First-principles data

Calculations on Fr2Th(AsO4)2 (I4_1/amd) with r2SCAN meta-GGA yield a number of 6d electrons per thorium atom in filled states of 1.3, a VBM-referenced center of mass of the occupied Th 6d partial DOS of -2.85 eV, a number of 5f electrons per thorium atom in filled states of 0.6, a VBM-referenced center of mass of the occupied Th 5f partial DOS of -1.74 eV, a number of 4s electrons per arsenic atom in filled states of 0.5 and a VBM-referenced center of mass of the occupied As 4s partial DOS of -7.64 eV. With r2SCAN+U, we obtain for sodium chromium titanium oxide (NaCrTiO4) (Imma) a magnetization M of 0.00 Bohr magnetons per atom. Calculations on monoclinic Dy2O3 (C2/m) with r2SCAN meta-GGA yield a hole Fröhlich mass of 2.8 m₀ and a m_e* (Fröhlich model) of 1.1 m₀. With r2SCAN meta-GGA, we obtain for Ti4Mo intermetallic (I4/m) a lowest zone-center optical phonon frequency (negative if imaginary) of 56.53 cm-1. Calculations on the (11-20) surface plane of vanadium cobalt nickel silicide (V3CoNi2Si3) (P3m1) (film 3.7 angstroms in thickness) with r2SCAN+rVV10 (remark: doubtful: the run may have ended in a false, metastable or unconverged electronic or spin state) yield a N(E) within ~0.2 eV of E_F of 0.653 states/eV per atom, a DOS spin polarization near E_F of 37.87 % and a max. atomic spin moment m_s of 2.196 Bohr magnetons. With r2SCAN+U, we obtain for lanthanum cobalt chromium oxide (LaCo3Cr4O12) (Im-3) (remark: without LO-TO splitting) a maximum zone-center phonon frequency (no LO-TO splitting) of 635 cm-1. With r2SCAN with HSE06 band edges, we obtain for a substitutional lithium impurity at the strontium site (Li_Sr) in SrZr(PO4)2 (P-1) (under the most favorable growth conditions for the defect) (remark: further charges may be stable) a formation energy ΔE_f with the Fermi level at the center of the bandgap of 0.91 eV. Calculations on strontium zirconium fluoride (Sr3ZrF10) (Cmcm) with r2SCAN shifted to the HSE06 gap yield a long-wavelength limit of the optical refractive index n_∞ of 1.52, an ion-clamped dielectric constant of 2.32, a 589 nm refractive index of 1.53, a long-wavelength Δn of 0.024, a double refraction for 589 nm light of 0.025 and an Abbe's number of 97. With r2SCAN meta-GGA, we obtain for BaPd3In intermetallic (Imma) an avg. Bader charge (Ba) of 1.32 e, an avg. Bader charge (Pd) of -0.57 e and an avg. Bader charge (In) of 0.38 e. Calculations on K5NaLiAl3Ge2O12 (1-10) (P1) with r2SCAN meta-GGA (remark: may be polar) yield a surface formation energy of 0.94 J/m^2. Calculations on MgH4S2I2 (Cmm2) with HSE06 hybrid DFT yield a computed band gap of 4.75 eV. With r2SCAN meta-GGA, we obtain for calcium scandium titanium oxide (CaSc2TiO6) (R3) (600 K) an a-axis lattice thermal conductivity of a single 100 nm grain of 3.2 W/m·K, a lattice thermal conductivity κ_L of an individual 100 nm crystallite along the b axis of 3.2 W/m·K and a single-grain lattice thermal conductivity κ_l (c axis, 100 nm grain) of 2.9 W/m·K. With HSE06 hybrid DFT, we obtain for vacancy-ordered double perovskite cesium tellurium bromide a computed band gap of 2.51 eV. Measurements on it find an optical gap of 1.9 eV (powder, absorption edge). With r2SCAN meta-GGA, we obtain for Y3Pt2AgIn3 intermetallic (P-62m) an avg. Bader vol. (Y) of 15.5 Å^3, an avg. Bader vol. (Pt) of 29.1 Å^3, an avg. Bader vol. (Ag) of 22.6 Å^3 and an avg. Bader vol. (In) of 23.6 Å^3. Calculations on Cu2O (Cmcm) with SevenNet-0 (machine-learned potential) (remark: doubtful: it relaxed to a cell whose proportions differ from the given one's by over 8%) yield a cell volume per atom of 12.5 A^3/atom. Experimentally, Cu2O (Pn-3m) has a volume of 12.97 Å³/atom (diffraction). With HSE06 hybrid DFT, we obtain for LaCu2BiO2Se2 (P4mm) a ΔE_f of -1.44 eV/atom. Calculations on RaCrP2O7 (P-1) with r2SCAN+U yield a number of 3d electrons per chromium atom in filled states of 4.4, a VBM-referenced center of mass of the occupied Cr 3d partial DOS of -1.24 eV, a number of 3p electrons per phosphorus atom in filled states of 1.1, a VBM-referenced center of mass of the occupied P 3p partial DOS of -7.31 eV, a number of 2p electrons per oxygen atom in filled states of 5.1 and a VBM-referenced center of mass of the occupied O 2p partial DOS of -4.95 eV. With vdW-DF2, we obtain for beta-triniobium octabromide a ΔE_f of -0.97 eV/atom. With HSE06 hybrid DFT, we obtain for potassium sodium aluminum arsenide (K2NaAlAs2) (Ibam) a computed band gap of 1.95 eV. With r2SCAN meta-GGA, we obtain for CaMg8Ga4 intermetallic (I4/mmm) an ε_2 at 0.5 eV excluding the intraband (Drude) term of 91, an ε_2 at 0.75 eV excluding the intraband (Drude) term of 57, an ε_2 at 1 eV excluding the intraband (Drude) term of 53, an ε_2 at 1.25 eV excluding the intraband (Drude) term of 46, an ε_2 at 1.5 eV excluding the intraband (Drude) term of 36 and an ε_2 at 2 eV excluding the intraband (Drude) term of 21. Calculations on barium scandium plutonium oxide (Ba4ScPu3O12) (Im-3m) with r2SCAN meta-GGA yield a magnetization M of 0.55 Bohr magnetons per atom. With r2SCAN meta-GGA, we obtain for sodium bismuth chloride (NaBiCl6) (R-3m) a ΔE_f of -0.89 eV/atom. Calculations on NaScGe2O6 (C2/c) with r2SCAN meta-GGA (remark: without LO-TO splitting) yield a maximum zone-center phonon frequency (no LO-TO splitting) of 911 cm-1. With r2SCAN+rVV10, we obtain for silver niobium telluride (AgNbTe2) (Cm) a ρλ product along the least favorable axis of 171 ×10⁻¹⁶ Ω m².